Experimentally, CdZn3O4 (alloy, P63mc) has a band gap of 2.46 eV (film, near-band-edge luminescence). PBEsol gives CdZn3O4 in P-4m2 (-2.25% biaxial strain in the (001) plane) (remark: doubtful: the gap is so narrow that the bands may be crossed or inverted) a computed smallest direct gap of 0.119 eV.
RS-DDH predicts that Cs2Cd2SSe2 in C2/m (+1% biaxial strain in the (100) plane) has a computed smallest direct gap of 2.866 eV.
rev-vdW-DF2 gives AuAlS2 in C2/c (+1.5% biaxial strain in the (001) plane, other dimensions held) a computed smallest direct gap of 1.219 eV.
HSE12 predicts that a (010) slab of PbSnSTe in P2$_{1}$/m, #11 (t$_{film}$ = 6.5 Å) has a computed smallest direct gap of 1.262 eV.
evGW0@r²SCAN predicts that W$_{2}$Se$_{3}$Te in P3m1, #156 ((0001) biaxial strain, ε = +3%) has a computed smallest direct gap of 1.209 eV.
HSE06 predicts that Sn$_{3}$Pb$_{3}$S$_{2}$Te$_{4}$ in Pm, #6 (ε = +1% along [100], all other strain components zero) has a computed smallest direct gap of 0.367 eV.
BLYP gives Mg5SSe4 in I4/mmm (-1.5% biaxial strain in the (001) plane) a computed smallest direct gap of 2.264 eV.
HSE06 predicts that Cs$_{2}$PtH$_{6}$ in Fm$\bar{3}$m, #225 has a computed smallest direct gap of 4.913 eV.
PBEsol predicts that Pb$_{2}$CdS$_{3}$ in Immm, #71 ((001) biaxial strain, ε$_{∥}$ = +4.5%, ε$_{⊥}$ = 0) has a computed smallest direct gap of 1.115 eV.
Measurements on unstrained HgTe (zincblende, F-43m) find a band gap of 0.0 eV (298 K, zero-gap, direct). r²SCAN0 gives cinnabar HgTe (under +3.6% shear between [11$\bar{2}$0] and [0001]) a computed smallest direct gap of 2.178 eV.
HSE06 predicts that SnZnSe2 in I-42d has a computed smallest direct gap of 1.390 eV.
r²SCANh predicts that ZrSnS$_{2}$Se$_{2}$ in Cm, #8 ((010) biaxial strain, ε = -1.5%) has a computed smallest direct gap of 0.733 eV.
PBE0 predicts that Mg$_{6}$ZrTe$_{8}$ in Fm$\bar{3}$m, #225 has a computed smallest direct gap of 1.476 eV.
HSE06@PBE predicts that Cd$_{4}$Se$_{3}$Te in Cm, #8 has a computed smallest direct gap of 1.097 eV.
HISS+SOC gives Pb$_{2}$HfTiO$_{6}$ in Imm2, #44 (under an applied pressure of 4 GPa) a computed smallest direct gap of 3.720 eV.
DD-RSH-CAM predicts that Sn$_{2}$TaNbO$_{7}$ in Cm, #8 (uniaxially strained by +1% along [001]) has a computed smallest direct gap of 3.257 eV.